Simulation summary

PBEsol predicts that rhombohedral Mg₂GeZn₂O₅ (R3m) (with the lattice vectors of Mg₂CdZn₂O₅) has a min. optical phonon freq. at Γ (imag. as negative) of -62.89 cm^-1.

r2SCAN predicts that orthorhombic Na₄Li₂PSb (Amm2) (remark: without LO-TO splitting) has a highest-frequency Γ mode without LO–TO splitting of 554 cm^-1.

r2SCAN+rVV10 predicts that triclinic C₂H₁₀N₂Nd₂O₁₆S₄ (P-1) (remark: 4f levels left out) has a distance to the convex hull of 50 meV per atom and a volumetric mass density of 3.31 g/cm3.

r2SCAN+rVV10 predicts that orthorhombic Ba₂SiP₄ (Pnma) has a hole effective mass along the b axis of 0.72 m_e, a hole effective mass along the a axis of 1.6 m_e and a hole mass parallel to the c-axis of 4.3 m_e.

r2SCAN predicts that tetragonal Cr₂Pd₉Zn (P4/mmm) has a magnetic moment per atom of 0.00 Bohr magnetons per atom.

r2SCAN predicts that orthorhombic Y₃CuAl₄ (Pmmn) has an electron occupation of the 4d subshell per yttrium atom of 2.1, an Y 4d-band center vs. EF (occupied states) of -1.82 eV, an electron occupation of the 3d subshell per copper atom of 9.7, a Cu 3d-band center vs. EF (occupied states) of -3.62 eV, an electron occupation of the 3p subshell per aluminum atom of 2.4 and an Al 3p-band center vs. EF (occupied states) of -2.48 eV.

HSE06 gives the N–vacancy complex (NO–VAl) in sapphire (Al₂O₃) (remark: N_O–v_Al(-4) may not be converged; N_O–v_Al can rearrange into a lower defect; v_Al can rearrange into a lower defect) a pairing energy (positive means attraction) for EF at the CBM of -1.21 eV.

r2SCAN predicts that tetragonal CaIrSi₃ (I4mm) has a computed band-gap energy (incl. SOC) of 0.00 eV. When it is measured, the band gap is 0 eV (a metal, no gap).

r2SCAN+rVV10 predicts that orthorhombic In₃SbS₂ (Pmn2₁) has an avg. on-site spring constant k of In of 70 N/m, an avg. on-site spring constant k of Sb of 99 N/m and an avg. on-site spring constant k of S of 55 N/m.

HSE06 predicts that orthorhombic Si₇C (Pmm2) (remark: without LO-TO splitting) has a highest-frequency Γ mode without LO–TO splitting of 722 cm^-1.

r2SCAN+rVV10 gives monoclinic In₂MoO₆ (C2/c) a volumetric mass density of 6.34 g/cm3, an energy relative to the most stable decomposition products of 3 meV per atom and a cohesive energy per atom of 5.14 eV per atom.

HSE06 + spin-orbit coupling gives electron carriers in trigonal LiBaPO₄ (P31c) a Seebeck coefficient at room temperature and a carrier concentration of 1e+18 cm⁻³ of -418 μV/K, a Seebeck coefficient at room temperature and a carrier concentration of 1e+19 cm⁻³ of -226 μV/K and a Seebeck coefficient at room temperature and a carrier concentration of 1e+20 cm⁻³ of -76 μV/K.

PBEsol predicts that Ag2GaBSe4 (Aem2) has an E − E(I-4 ordering) of 32.26 meV per atom.

r2SCAN + spin-orbit coupling gives LiBaP (P63/mmc) an intrinsic electrical conductivity in the a direction divided by the relaxation time at 900 K of 0.0032 ×10¹⁸ per Ω m s and a conductivity-to-relaxation-time ratio (undoped, c direction, 900 K) of 0.0026 ×10¹⁸ per Ω m s.

PBEsol gives Sr3CaZn2N3Cl3 (Cm) an average distance from Ca to its 3 nearest neighbors of 2.565 Å and an average distance from Zn to its 3 nearest neighbors of 2.116 Å.

r2SCAN+rVV10 gives the (102) surface plane of tetragonal CuMg₂AlTe₄ (I-42m) a surface energy of 0.50 J/m^2.

r2SCAN, for the best-conducting or the mean polarisation gives monoclinic Dy₃Rh₇Si₄ (C2/m) (remark: above a zero of ε1 at 0.60 eV that is too damped to count) a first plasmon energy Ep (best-conducting or mean polarisation) of 18.14 eV.

r2SCAN predicts that Ga3AlN4 (P3m1) (+1.6% uniaxial strain along [0001]) has an average Poisson strain of -0.289 %.

r2SCAN+U predicts that 9R-CsNiF₃ has a Cs phonon band center of 74 cm^-1, a Ni phonon band center of 227 cm^-1 and a F phonon band center of 268 cm^-1.

r2SCAN gives monoclinic Yb₂ScTaO₆ (P2₁/c) a ⟨q_Bader⟩(Yb) of 1.72 e, a ⟨q_Bader⟩(Sc) of 2.05 e, a ⟨q_Bader⟩(Ta) of 2.86 e and a ⟨q_Bader⟩(O) of -1.39 e.

r2SCAN predicts that hexagonal Mn₄AuAlC₂ (P-6m2) has a hyperbolic bandwidth of 0.00 eV and an average interband contribution to Im(ε) in the 800–2500 nm range of 47.

r2SCAN+rVV10 shifted to the HSE06 gap predicts that rock salt BaSe (Fm-3m) has a direct-transition absorption onset at α = 10 × 10⁴ cm⁻¹ of 3.29 eV, an optical absorption coefficient for vertical transitions at a wavelength of 589 nm of 0.00 per μm and an ideal solar cell efficiency for a 0.5 μm thick absorber with direct absorption only of 3.7 %.

r2SCAN predicts that Zr2NiGa3 (R-3m) has an average DOS within approximately ±0.4 eV of the Fermi level of 0.741 states/eV per atom and a frequency of the highest optical mode at Γ in the computed cell of 289.4 cm^-1.

r2SCAN predicts that Y2NbIr3 (P63/mmc) has a DOS at EF of 0.66 per eV per atom.

r2SCAN+rVV10 shifted to the HSE06 gap gives monoclinic C₅H₄N₂O₅Pb (P2₁/c) a refractive index for 589 nm light polarised parallel to the c-axis of 1.66, a refractive index along a* (λ = 589 nm) of 2.04 and a refractive index for 589 nm light polarised parallel to the b-axis of 2.18.

r2SCAN+rVV10 predicts that monoclinic FrH₂ (C2/m) has a hole mass parallel to the c-axis of 0.70 m_e, a hole effective mass along the b axis of 1.2 m_e and a hole effective mass perpendicular to the bc plane of 3.9 m_e.

r2SCAN gives orthorhombic Ba₂SrAl₂N₄ (Fmmm) a volumetric mass density of 5.05 g/cm3, an energy relative to the most stable decomposition products of 187 meV per atom and a cohesive energy per atom of 4.54 eV per atom.

r2SCAN gives amorphous Ni₄₈B₂₉P₂₃ (remark: a learned potential made the glass; not converged) a Seebeck coefficient at room temperature of -3.4 μV/K.

r2SCAN gives tetragonal La₃ZrIn₁₂ (P4/mmm) a C11 of 97.7 GPa, a C12 of 41.0 GPa, a C13 of 40.8 GPa, a C33 of 94.7 GPa, a C44 of 30.8 GPa and a C66 of 29.6 GPa.

r2SCAN shifted to the HSE06 gap predicts that BaCu2S2 (Pnma) has an a-axis refractive index at 589 nm of 2.88, a refractive index for 589 nm light polarised parallel to the b-axis of 3.04 and a refractive index for 589 nm light polarised parallel to the c-axis of 3.12.

r2SCAN+rVV10 predicts that AmSe (Fm-3m) has a ΔHf of -2.11 eV per atom.

r2SCAN predicts that monoclinic ScZr₅N₄ (C2/m) has an optical absorption per unit volume of a small spherical particle in water between 400 and 700 nm of 19 μm²/μm³ and an optical absorption per unit volume of a small spherical particle in water between 700 and 1350 nm of 6.3 μm²/μm³.